First-principles data

* tetragonal Y₆Co₄NiPd [I4/mmm], ε_[100] = -2.4%, uniaxial: PBEsol+DMFT electronic specific heat coefficient 49.62 mJ/(mol K²)
* rhombohedral FeCu₂Al₄ [R3̄m]: PBEsol+DMFT electronic specific heat coefficient 7.021 mJ/(mol K²)
* rhombohedral TiFe₃CoAu [R3m]: PBEsol+DMFT electronic specific heat coefficient 131.70 mJ/(mol K²)
* Ti3TaMo8 [Immm]: PBEsol+DMFT electronic specific heat coefficient 19.97 mJ/(mol K²)
* tetragonal Ni₄Zn₃Al [I4/mmm]: PBEsol+DMFT electronic specific heat coefficient 7.880 mJ/(mol K²)
* rhombohedral VB₃ [R3̄m]: PBEsol+DMFT electronic specific heat coefficient 1.456 mJ/(mol K²)
* trigonal WTiSi₂C₄ [P3m1], ordering with P3m1 symmetry, 10% of pairs unlike: PBEsol+DMFT electronic specific heat coefficient 5.656 mJ/(mol K²)
* rhombohedral Ti₄CuAl₃ [R3m]: PBEsol+DMFT electronic specific heat coefficient 14.776 mJ/(mol K²)
* tetragonal YTiIr₂ [P4/mmm]: PBEsol+DMFT electronic specific heat coefficient 10.032 mJ/(mol K²)
* orthorhombic Cr₃GaC [Cmcm]: PBEsol+DMFT electronic specific heat coefficient 17.870 mJ/(mol K²)
* hexagonal Ni₃In [P6₃/mmc], (112̄0) plane strained biaxially by +4.5%: PBEsol+DMFT electronic specific heat coefficient 27.180 mJ/(mol K²); vs observed: Ni3In (P63/mmc): Sommerfeld coefficient 51.6 mJ/(mol K²) (with the phonons' share taken from Ni₃Sn, at a low temperature, from the heat capacity, on a sintered polycrystal)
* orthorhombic TiTaAl₄ [Cmcm], (010)-oriented surface, 6.1-Å-thick slab: PBEsol+DMFT electronic specific heat coefficient 8.964 mJ/(mol K²)
* cubic IrRhZnGa [F4̄3m], (110) plane strained biaxially by -1.5%: PBEsol+DMFT electronic specific heat coefficient 2.412 mJ/(mol K²)
* hexagonal NbB₄ [P6₃/mmc]: PBEsol+DMFT electronic specific heat coefficient 3.950 mJ/(mol K²)
* trigonal Nb₂W₂RuC₅ [P3m1]: PBEsol+DMFT electronic specific heat coefficient 9.47 mJ/(mol K²)
* tetragonal Pt₄Pd₆LiCu [I4/mmm]: PBEsol+DMFT electronic specific heat coefficient 38.62 mJ/(mol K²)
* LaRhSiN [P4/nmm]: PBEsol+DMFT electronic specific heat coefficient 2.956 mJ/(mol K²)
* orthorhombic HfCoGe [Pnma], (001) plane strained biaxially by -1.2%: PBEsol+DMFT electronic specific heat coefficient 6.627 mJ/(mol K²)
* tetragonal TiAu₂ [I4/mmm]: PBEsol+DMFT electronic specific heat coefficient 6.243 mJ/(mol K²)
* LaPdGeN [P4/nmm]: PBEsol+DMFT electronic specific heat coefficient 3.932 mJ/(mol K²)
* trigonal Ir₅Ni₇ [P3m1]: PBEsol+DMFT electronic specific heat coefficient 60.41 mJ/(mol K²)
* ZrNb2C3 [Immm], (010) surface, 4.5 Å film: PBEsol+DMFT electronic specific heat coefficient 4.128 mJ/(mol K²)
* orthorhombic IrNi₅ [Cmmm], (010) plane strained biaxially by -2.25%: PBEsol+DMFT electronic specific heat coefficient 39.144 mJ/(mol K²)
* PdMn7 [Fm-3m], -2% biaxial strain in the (001) plane: PBEsol+DMFT electronic specific heat coefficient 73.856 mJ/(mol K²)